{"compound": "Ba2CaGa2As4", "space_group": "C2/m", "method": "HSE06 hybrid DFT", "calculated bandgap [eV]": 0.5}
{"compound": "Sc4Co2IrCu", "space_group": "R-3m", "method": "r2SCAN meta-GGA", "calculated bandgap [eV]": 0.0}
{"compound": "Sr2Ge3O8", "space_group": "C2/m", "method": "r2SCAN0", "calculated bandgap [eV]": 6.0}
{"compound": "MgBeSnPbAs4", "space_group": "P1", "method": "SCAN0", "calculated bandgap [eV]": 1.2}
{"compound": "In5Cl4F3", "space_group": "C2/m", "method": "HSE06 hybrid DFT", "calculated bandgap [eV]": 2.5}
{"compound": "TaZn2", "space_group": "I4/mmm", "method": "HSE06 hybrid DFT", "calculated bandgap [eV]": 0.0}
{"compound": "HfNiSi3", "space_group": "Cmmm", "method": "r2SCAN meta-GGA", "calculated bandgap [eV]": 0.0}
{"compound": "MgCoRhGe", "space_group": "F-43m", "method": "r2SCAN meta-GGA", "calculated bandgap [eV]": 0.0}
{"compound": "LiGaCl4", "space_group": "P2_1/c", "method": "HSE06 hybrid DFT", "calculated bandgap [eV]": 6.1}
{"compound": "Ag5Al2", "space_group": "I4/mmm", "system": "at 2.5 GPa", "method": "HSE06 hybrid DFT", "calculated bandgap [eV]": 0.0}
{"compound": "SrCa5S6", "space_group": "C2/m", "method": "HSE06 hybrid DFT", "calculated bandgap [eV]": 3.4}
{"compound": "PtPdHgIn", "space_group": "Pmmm", "method": "optB86b-vdW", "calculated bandgap [eV]": 0.0}
{"compound": "α-Ti(HPO4)2·H2O", "method": "HSE06 hybrid DFT", "calculated bandgap [eV]": 4.9}
{"compound": "CrB-type YSi", "system": "-1.5% equibiaxial strain in (100)", "method": "r2SCAN meta-GGA", "calculated bandgap [eV]": 0.0, "measured": "unstrained YSi (Cmcm): band gap 0 eV (metallic, no gap)"}
{"compound": "Na3CoF6", "space_group": "P2_1/c", "method": "HSE06 hybrid DFT", "calculated bandgap [eV]": 5.4}
{"compound": "Ca6S5", "space_group": "C2/m", "method": "r2SCAN+rVV10", "calculated bandgap [eV]": 0.5}
{"compound": "Cu4MnSi2S7", "space_group": "C2", "method": "WC", "calculated bandgap [eV]": 0.9}
{"compound": "ScPtBi", "space_group": "F-43m", "method": "HSE06 hybrid DFT", "calculated bandgap [eV]": 0.0}
{"compound": "ZrNbS3Te", "space_group": "P3m1", "method": "r2SCAN+rVV10", "calculated bandgap [eV]": 0.0}
{"compound": "YNb3O6", "space_group": "R-3", "method": "HSE06 hybrid DFT", "calculated bandgap [eV]": 1.0}
{"compound": "Zr3In2Si", "space_group": "P4/mmm", "system": "on the lattice of Zr3In2Al", "method": "HSEsol", "calculated bandgap [eV]": 0.0}
{"compound": "Sr4ZrO6", "space_group": "R-3c", "method": "HSE06 hybrid DFT", "calculated bandgap [eV]": 5.2}
{"compound": "wurtzite ZnS", "space_group": "P63mc", "method": "HSE06 hybrid DFT", "calculated bandgap [eV]": 3.5, "measured": "band gap 3.91 eV (2H, 2 K, gap at Gamma)"}
{"compound": "SrZnO2", "space_group": "R-3m", "method": "PBEsol+U", "calculated bandgap [eV]": 2.3, "measured": "SrZnO2 (Pnma): band gap 3.95 eV (nanostructure, optical absorption edge)"}